Calculated properties

Formula & Space group & Theory & Average volume per atom [A^3/atom] & measured \\
\hline
TaIr$_{3}$ & P6$_{3}$/mmc, #194 & GGA-PBEsol & 14.6 & TaIr3 (Pm-3m): volume 14.70 Å³/atom (diffraction) \\
RbLuO$_{2}$ & P6$_{3}$/mmc, #194 & MACE-MPA-0 (machine-learned potential) & 16.5 & RbLuO2 (R-3m): volume 15.98 Å³/atom (diffraction) \\